Simulation summary

BaP3 in C2/m by HSE06 → calculated lowest direct bandgap 1.29 eV
orthorhombic BeP2 in Pna21 by HSEsol → calculated lowest direct bandgap 2.47 eV, ρ 2.45 g cm⁻³, signed distance to the hull of all other phases (positive above) 22 meV/atom [observed: BeP2 (phase not stated): density = 2.49 g/cm³]
orthorhombic CdBrCl in Pnma by HSE06 → calculated lowest direct bandgap 3.79 eV
monoclinic Na3RhF6 in P21/c by HSE06 → calculated lowest direct bandgap 4.68 eV
orthorhombic KWO2N in Pbcm by HSE06 → calculated lowest direct bandgap 3.79 eV
orthorhombic K2PtP2 in Cmcm by HSE06 → calculated lowest direct bandgap 1.26 eV
monoclinic Bi2MnSe4 in C2/m by r²SCAN+rVV10 → calculated lowest direct bandgap 1.26 eV
PbCl2-type BaF2 by PBE0 → calculated lowest direct bandgap 9.88 eV, ρ 5.36 g cm⁻³, signed distance to the hull of all other phases (positive above) 40 meV/atom [observed: density = 5.409 g/cm³ (orthorhombic); BaF2 (fluorite, Fm-3m): smallest direct gap = 11.0 eV (single crystal, Γ15-Γ1 interband transition, above exciton peak, reflection spectra)]
cubic RaPtI6 in F-43m by HSE06 → calculated lowest direct bandgap 0.85 eV
KSbSe2 in C2/c by HSE06 → calculated lowest direct bandgap 1.87 eV
KCaF3 in R3c by PBE0 → calculated lowest direct bandgap 9.49 eV, ρ 2.65 g cm⁻³, signed distance to the hull of all other phases (positive above) 5 meV/atom [observed: KCaF3 (Pnma): band gap = 10.86 eV, density = 2.67 g/cm³ (single crystal, laser host, lightly Yb-doped)]
SrCa2PN in Pnma by r²SCANh → calculated lowest direct bandgap 1.88 eV, ρ 3.14 g cm⁻³, signed distance to the hull of all other phases (positive above) 16 meV/atom
trigonal BaCu2GeSe4 in P3221 by HSEsol → calculated lowest direct bandgap 1.72 eV, ρ 5.57 g cm⁻³, signed distance to the hull of all other phases (positive above) -27 meV/atom [observed: band gap = 1.88 eV (powder); BaCu2GeSe4 (trigonal, P31): density = 5.451 g/cm³ (from X-ray cell)]
orthorhombic Au2IBr in Cmme by HSE06 → calculated lowest direct bandgap 2.25 eV
BiCoF8 in Cmmm by r²SCAN+U → calculated lowest direct bandgap 1.97 eV
beta-NaBH4 in P42/nmc by HSE06 → calculated lowest direct bandgap 7.67 eV